Calculated properties

DFT-PBEsol gives In7Te10 (R32) (6 GPa) a calculated minimum direct band gap of 0.849 eV. GW (G0W0@HSE06) predicts that Au5LaS4 (P-1) has a calculated minimum direct band gap of 1.715 eV. DFT-HSE06 predicts that LiBaCa3B3N6 (R-3m) has a calculated minimum direct band gap of 4.370 eV. HISS+SOC gives Ge3S4Se2 (P3m1) a calculated minimum direct band gap of 1.499 eV. DFT-r2SCAN gives LaLuSe3 (Pnma) a calculated minimum direct band gap of 2.211 eV. WC gives Mg2GeZnO4 (Pmm2) (in the unit cell of Mg2SnZnO4) a calculated minimum direct band gap of 2.195 eV. AK13 gives CsAgHfF6 (P312) a calculated minimum direct band gap of 5.601 eV. CAM-B3LYP predicts that KBaP (F-43m) has a calculated minimum direct band gap of 4.650 eV, a Voigt–Reuss–Hill shear modulus of 13.87 GPa, an E_VRH of 35.47 GPa, an elastic stiffness constant C11 of 52.64 GPa, an elastic stiffness constant C12 of 13.81 GPa and an elastic stiffness constant C44 of 11.04 GPa. HSE06+D3(BJ) predicts that C10H10Cl4N2Pt (C2/m) has a calculated minimum direct band gap of 2.000 eV. DFT-HSE06 predicts that α-quartz SiO2 (uniaxially strained by +1.5% along [0001]) has a calculated minimum direct band gap of 8.065 eV. Experimentally, unstrained SiO2 (P42/mnm) has an optical gap of 8.75 eV (single crystal, 290 K, optical absorption threshold). r²SCAN+D3(BJ) predicts that cubic spinel Ge3N4 has a calculated minimum direct band gap of 2.747 eV. DFT-HSE06 predicts that CuAgIn2S2Se2 (P1) has a calculated minimum direct band gap of 1.060 eV. DFT-HSE06 gives ordered PbS0.8Se0.2 (R-3m) a calculated minimum direct band gap of 0.828 eV. DFT-HSE06 gives Al2AsBi (I-42d) a calculated minimum direct band gap of 1.322 eV. HISS predicts that Fr2RbLuF6 (Fm-3m) has a calculated minimum direct band gap of 8.635 eV. DFT-HSE06 gives Ga2Ge2O7(010) surface (P21/c) (d_slab = 9.7 Å) a calculated minimum direct band gap of 3.805 eV. HSE06+D3(BJ) predicts that C3S8 (P-1) (3 GPa) has a calculated minimum direct band gap of 2.387 eV. M06-SX gives ordered In0.25Al0.75Sb0.625As0.375 (P3m1) a calculated minimum direct band gap of 0.471 eV. HSE03 predicts that monoclinic ScOF has a calculated minimum direct band gap of 6.200 eV. DFT-HSE06 predicts that ordered PbSn3Se3.5S0.5 (Cm) (biaxially strained by +2% in the (010) plane) has a calculated minimum direct band gap of 1.035 eV. r²SCAN+rVV10 predicts that thortveitite (Sc2Si2O7) (C2/m) has a calculated minimum direct band gap of 5.162 eV. r²SCAN0 predicts that ZnGa2Se4 (Fd-3m) (uniaxially strained by -1.5% along [110]) has a calculated minimum direct band gap of 2.447 eV. When unstrained ZnGa2Se4 (defective stannite, I-42m) is measured, the band gap is 2.32 eV (single crystal, 298 K, optical absorption). DFT-HSE06 gives Yb2O2S (P-3m1) (at 3 GPa) (remark: 4f levels left out) a calculated minimum direct band gap of 4.304 eV, a hole effective mass (harmonic mean over directions) of 0.814 m₀, a Voigt–Reuss–Hill shear modulus of 83.07 GPa, an E_VRH of 211.0 GPa, an elastic stiffness constant C11 of 258.9 GPa and an elastic stiffness constant C12 of 116.3 GPa. rVV10 gives Ba2HfO4 (I4/mmm) a calculated minimum direct band gap of 3.528 eV.